## half-Heusler BiMgNi
DFT (r2SCAN) results
plasma energy in r2SCAN: 5.69 eV
resistivity at 300 K of a square wire 8 nm wide in r2SCAN: 20.8 μΩ cm
phonon-limited resistivity at 77 K by Ziman's formula: 1.67 μΩ cm
rise of the phonon-limited resistivity with temperature at 300 K in r2SCAN: 0.36 % per K
Drude lifetime of the electrons at 300 K in r2SCAN: 15.1 fs
ratio of the highest to the lowest resistivity by direction in r2SCAN: 1

## BF5Mn (#2)
r²SCAN+U results
density: 3.07 g/cm³

## AlGa2N3 (#44), +1% uniaxial strain along [010]
DFT (r2SCAN) results
static dielectric constant: 9.3

## Rb2Se3Ti (#63)
HSEsol results
magnetic moment: 0.00 μB/atom

## FeSe2 (iron diselenide) (#205)
DFT (r2SCAN) results
volume: 16.0 Å³/atom
observed: FeSe2 (Pnnm): volume 16.48 Å³/atom (50 K, diffraction)

## InNaSeTe (#24)
at 1550 nm, r²SCAN carried to HSE06's gap by Miller's rule results
d for like polarisations at 1550 nm in the best direction: 29.93 pm/V
powder's d at 1550 nm: 21.91 pm/V
phase-matched d²/n³ at 1550 nm: 0.00 pm²/V²
largest phase-matched effective d at 1550 nm: 0.00 pm/V

## B1 magnesium oxide, at 3 GPa
DFT (PBEsol) results
Poisson's ratio (Hill average): 0.192
longitudinal speed of sound in a polycrystal: 9.747 km/s
transverse speed of sound in a polycrystal: 6.021 km/s
elastic Debye temperature: 943.5 K
observed: MgO (Fm-3m) at ambient pressure: Poisson's ratio 0.175, transverse speed of sound 5.9974 km/s, Debye temperature 950 K (calorimetric, from low-temperature heat capacity); MgO (rock salt, Fm-3m) at ambient pressure: longitudinal speed of sound 9.71 km/s (polycrystal)

## monoclinic bismuth oxide, no spin
DFT (r2SCAN) results
density: 9.27 g/cm³
cohesive energy: 3.90 eV/atom
observed: Bi2O3 (monoclinic, P21/c): cohesive energy 3.573 eV per atom (0 K); Bi2O3 (α, P21/c): density 9.4 g/cm³ (X-ray density)

## beta′-AgMg
DFT (PBEsol) results
lattice constant a: 3.282 Å
density: 6.207 g/cm³
mean distance to the nearest neighbour: 2.843 Å
mean distance from Ag to its 8 nearest neighbours: 2.843 Å
observed: a = 3.32 Å (B2), density 6.07 g/cm³ (beta', single crystal, 200 K)

## VTiO4 (Cmmm)
DFT (PBE) results
density of states within about 0.4 eV of the Fermi level: 0.433 states/eV per atom
spin polarisation near the Fermi level: 92.90 %
largest spin moment on one atom: 0.953 μB

## hexagonal titanium diboride
DFT (PBEsol) results
bulk modulus: 265 GPa
observed: bulk modulus 252 GPa (hexagonal, from single-crystal elastic constants)

## Ba2CuO5Y (#63)
DFT (r2SCAN) results
magnetic moment: 0.00 μB/atom

## CsNO2 (cesium nitrite) (#14)
r²SCAN+rVV10 results
formation energy: -1.05 eV/atom
observed: CsNO2 (Pm-3m): formation enthalpy -85 kcal/mol (298 K)

## Cs2Li6S3Se (#8)
r²SCAN+rVV10 results
formation energy: -1.41 eV/atom

## Be5C4MgSi (#111)
DFT (r2SCAN) results
magnetic moment: 0.00 μB/atom

## MoSi6W2 (#12), -0.5% biaxial strain in the (010) plane
DFT (r2SCAN) results
lowest optical phonon at the zone centre (negative if imaginary): 133.0 cm⁻¹

## Na2TaAsO6 (R-3)
DFT (PBE) results
formation energy: -1.98 eV/atom

## BaBiFMn (#129)
r²SCAN+rVV10 results
density: 6.96 g/cm³
energy above competing phases: -53 meV/atom
cohesive energy: 4.26 eV/atom

## CdAs (Pbca), (010) surface, 3.9 Å film
PBE+D3 results
remark: doubtful: it includes the strain energy of another functional's geometry
surface energy: 0.61 J/m2

## hexagonal diamond Si (P63/mmc)
MACE-MPA-0 (machine-learned potential) results
volume: 20.6 Å³/atom
observed: Si (Fd-3m): volume 20.02 Å³/atom (298 K, diffraction)

## Mo2Nb (#164)
DFT (PBEsol) results
density: 9.881 g/cm³
mean distance to the nearest neighbour: 2.735 Å
lattice constant a: 4.468 Å
lattice constant c: 2.768 Å
mean distance from the Nb site to its 8 nearest neighbours: 2.750 Å

## hexagonal vanadium diboride, +2.25% shear strain between [0001] and [11-20]
DFT (PBEsol) results
mean distance to the nearest neighbour: 1.900 Å
shortest distance from V to its first shell of neighbours: 2.257 Å
longest distance from V to its first shell of neighbours: 2.301 Å

## KMg2O4Yb (#123)
the free ion's multiplets results
free f ion's effective moment at 300 K: 4.5 μB

## Bi2PbSe4 (#166), sheet, 2 layers
r²SCAN+rVV10 results
surface electron affinity: 5.07 eV

## MgCdSe2 (R3m), on the lattice of MgZnSe2
DFT (PBEsol) results
lowest optical phonon at the zone centre (negative if imaginary): 13.32 cm⁻¹

## BiSbSeTe2 (#6), sheet, 2 layers
PET-OMAD-S+D3(BJ) (machine-learned potential) results
cleavage energy: 0.79 J/m2

## BiSSbTe2, sheet, two layers, parallel, Te over Sb
PBE+D3(BJ) results
binding energy of the two layers: 0.383 J/m²

## Rh2Te2Zn (#156)
DFT (r2SCAN) results
formation energy: -0.20 eV/atom

## Co2PtTi2 (#63)
DFT (r2SCAN) results
density: 10.00 g/cm³
energy above competing phases: 54 meV/atom
cohesive energy: 5.41 eV/atom
states at Fermi level: 0.42 per eV per atom

## SrPtGe (P-6m2)
DFT (r2SCAN) results
magnetic moment: 0.00 μB/atom

## BiCdO2Cl (I4mm)
HSE06+D3 results
theoretical band gap: 2.54 eV

## K4O2SZn (#65)
DFT (r2SCAN) results
density: 2.52 g/cm³
energy above competing phases: 58 meV/atom
cohesive energy: 3.03 eV/atom